Calculated properties

| compound | space group | theory | result | expt. |
|---|---|---|---|---|
| Rb2AcNpSe4 | P2/m | r2SCAN+rVV10 shifted to the HSE06 gap | index of refraction at 589 nm for light polarized perpendicular to the ab-plane 2.18; refractive index na at 589 nm 2.47; nb(589 nm) 2.68 | - |
| CsCmSe2 | R-3m | r2SCAN+rVV10 shifted to the HSE06 gap | refractive index at 589 nm (E ⊥ c) 2.57; nc(589 nm) 2.40 | - |
| HgS | Pmmn | r2SCAN+rVV10 shifted to the HSE06 gap | refractive index na at 589 nm 3.24; nb(589 nm) 3.04; nc(589 nm) 3.15 | HgS (P3221): refractive index = 3.256 (at 598.5 nm, along c); HgS (phase not stated): refractive index = 2.885 (single crystal, at 633 nm, in the basal plane) |
| Ba2LaNbO6 | P21/c | r2SCAN shifted to the HSE06 gap | nb(589 nm) 2.10; refractive index at 20° from [001] at a wavelength of 589 nm 2.10; n (λ = 589 nm, E at 15° to a) 2.12 | - |
| Rb2PbHf3O8 | R3m | r2SCAN shifted to the HSE06 gap | refractive index at 589 nm (E ⊥ c) 1.99; nc(589 nm) 1.86 | - |
| CsPbVI6 | P1 | r2SCAN+U+rVV10 shifted to the HSE06 gap | refractive index at 589 nm for light polarized nearly perpendicular to the ab plane 2.11; n (λ = 589 nm, E at 8° to a) 2.39; refractive index n at 12° from [010] (λ = 589 nm) 2.44 | - |
| RbCmS2 | P63/mmc | r2SCAN+rVV10 shifted to the HSE06 gap | refractive index at 589 nm (E ⊥ c) 2.40; nc(589 nm) 2.23 | - |
| Tl2BaWF8 | P-1 | r2SCAN+U shifted to the HSE06 gap | refractive index n at 40° from [010] (λ = 589 nm) 1.74; refractive index at 589 nm for light polarized nearly perpendicular to the ab plane 1.80; n (λ = 589 nm, E at 45° to a) 1.84 | - |
| Li2BeB2O5 | C2/c | r2SCAN shifted to the HSE06 gap | refractive index at 37° from [001] at a wavelength of 589 nm 1.54; n (λ = 589 nm, E at 30° to a) 1.61; nb(589 nm) 1.63 | - |
| Rb2Pb(SeO3)2 | R-3m | r2SCAN shifted to the HSE06 gap+SOC | refractive index at 589 nm (E ⊥ c) 1.94; nc(589 nm) 1.80 | - |
| Ba4InReO8 | Cmmm | r2SCAN shifted to the HSE06 gap | refractive index na at 589 nm 2.10; nb(589 nm) 2.14; nc(589 nm) 2.09 | - |
| KSO2Cl | P21 | r2SCAN shifted to the HSE06 gap | n (λ = 589 nm, E at 31° to a) 1.54; refractive index at 11° from [001] at a wavelength of 589 nm 1.74; nb(589 nm) 1.80 | - |
| C14H14N4O6 | P-1 | r2SCAN+rVV10 shifted to the HSE06 gap | n (λ = 589 nm, E at 23° to a) 1.53; refractive index n at 36° from [010] (λ = 589 nm) 1.95; refractive index at 25° from [001] at a wavelength of 589 nm 1.98 | - |
| CoPuO4(OH)2 | P-1 | r2SCAN+U shifted to the HSE06 gap | n (λ = 589 nm, E at 56° to a) 2.23; refractive index at 10° from [001] at a wavelength of 589 nm 2.66; refractive index n at 32° from [010] (λ = 589 nm) 2.69 | - |
| CaYb(CN2)I2 | Cm | r2SCAN shifted to the HSE06 gap+SOC | refractive index at 18° from [001] at a wavelength of 589 nm 1.95; nb(589 nm) 2.01; n (λ = 589 nm, E at 12° to a) 2.22 | - |
| Li3ScTi2S6 | P-1 | r2SCAN shifted to the HSE06 gap | refractive index at 40° from [001] at a wavelength of 589 nm 0.72; n (λ = 589 nm, E at 3° to a) 1.47; refractive index n at 33° from [010] (λ = 589 nm) 2.42 | - |